How well do first-principles methods describe alpha-SrAl2O4?

### Heat capacity at 300 K
| source | value | notes |
|---|---|---|
| r2SCAN | 123.2 J/(K mol SrAl2O4) | calculated |
| expt. | 119.03 J/(mol K) | heat capacity, 298 K |

### Band gap
| source | value | notes |
|---|---|---|
| RS-DDH | 7.51 eV | calculated |
| GW (G0W0@r2SCAN) | 7.33 eV | calculated |
| r2SCAN | 4.92 eV | calculated |
| HSE06 | 5.95 eV | calculated |
| PBEsol | 4.20 eV | calculated |
| PBE0 | 6.66 eV | calculated |
| mBJ | 6.59 eV | calculated |
| revM11 | 11.40 eV | calculated |
| revPBE | 4.19 eV | calculated |
| DD-RSH-CAM with spin-orbit coupling, on the r2SCAN structure | 8.29 eV | calculated |
| GAM | 4.09 eV | calculated |
| r2SCAN+rVV10 | 4.89 eV | calculated |
| LDA | 4.13 eV | calculated |
| BEEF-vdW | 4.30 eV | calculated |
| expt. | 6.5 eV | - |

### Volume
| source | value | notes |
|---|---|---|
| PBE0 | 13.74 Å³/atom | calculated |
| revPBE+D3 | 13.77 Å³/atom | calculated |
| LDA | 13.12 Å³/atom | calculated |
| HSE06+D3 | 13.3 Å³/atom | calculated |
| rev-vdW-DF2 | 13.8 Å³/atom | calculated |
| r2SCAN | 13.69 Å³/atom | calculated |
| r2SCANh | 13.61 Å³/atom | calculated |
| PBE | 14.14 Å³/atom | calculated |
| PBEsol | 13.62 Å³/atom | calculated |
| the RPA on the volume (on r2SCAN's orbitals) | 13.77 Å³/atom | calculated |
| r2SCAN+D4 | 13.57 Å³/atom | calculated |
| r2SCAN+D3(BJ) | 13.52 Å³/atom | calculated |
| HSE06 | 13.76 Å³/atom | calculated |
| r2SCAN+rVV10 | 13.53 Å³/atom | calculated |
| expt. | 13.71 Å³/atom | diffraction |

### Formation energy
| source | value | notes |
|---|---|---|
| BLYP | -3.298 eV/atom | calculated |
| r2SCAN | -3.323 eV/atom | calculated |
| PBE | -3.041 eV/atom | calculated |
| optB86b-vdW | -3.23 eV/atom | calculated |
| PBE0 | -3.187 eV/atom | calculated |
| revTPSS | -3.076 eV/atom | calculated |
| MACE-MPA-0 (machine-learned potential) | -3.215 eV/atom | calculated |
| HSE06 | -3.167 eV/atom | calculated |
| RPBE | -2.885 eV/atom | calculated |
| the RPA on formation and cohesion (on r2SCAN's orbitals) | -3.39 eV/atom | calculated |
| PBEsol | -3.087 eV/atom | calculated |
| LDA | -3.368 eV/atom | calculated |
| r2SCAN+rVV10 | -3.359 eV/atom | calculated |
| HSE06+D3 | -3.223 eV/atom | calculated |
| expt. | -554.98 kcal/mol, or -3.438 eV/atom | formation enthalpy, 298 K |
| expt. | -2338.9 kJ/mol, or -3.463 eV/atom | formation enthalpy, α, 298 K |
| expt. | -2325 kJ/mol, or -3.442 eV/atom | formation enthalpy, 298 K, Barin's thermochemical tables |
| expt. | -2340.5 kJ/mol, or -3.4654 eV/atom | formation enthalpy, 298 K |